Simulation summary

CO2 (R-3m) by MACE-MPA-0+D3(BJ) (machine-learned potential) -> volume 17.9 Å³ per atom; vs lab value: CO2 (Pa-3): volume 14.82 Å³/atom (150 K, diffraction)
Lu2Au2Sn (P42/mnm) by r2SCAN -> colour parameter L* 83, CIE a* -3, b* 3, chroma in the CIE L*a*b* colour space 4
half-Heusler NbCoSn by r2SCAN -> theoretical density 8.62 g/cc, formation energy ΔE_cp relative to the most competing phases -157 meV atom⁻¹, E_coh 5.11 eV atom⁻¹; vs lab value: density 8.51 g/cm³ (half-Heusler, polycrystal, 99.86% dense, spark plasma sintered, Archimedes)
Ag3Sn2Ge3P6 (I-43m), N on the P site, Δμ at the growth limit of lowest defect ΔH_f by r2SCAN with HSE06 band edges -> defect formation energy at mid-gap 2.01 eV
NaCl-type HoN by HSE06 -> heat of formation -1.84 eV atom⁻¹; vs lab value: formation enthalpy -356 kJ/mol (rock salt)
ZnFeSiO4·H2O (Cc) by r2SCAN+U -> volume 9.7 Å³ per atom
NaAg2IrCl8 (P2/m) by r2SCAN+rVV10 -> computed E_gap with SO coupling 0.00 eV
Cu2CdSiSe2S2 (C2) by r2SCAN -> pressure coefficient of the band gap dE_g/dP 55.8 meV/GPa, computed band-gap deformation potential dE_g/d ln V -4.12 eV, computed dE_g^dir/d ln V -4.12 eV, bulk modulus −V(∂P/∂V) 73.9 GPa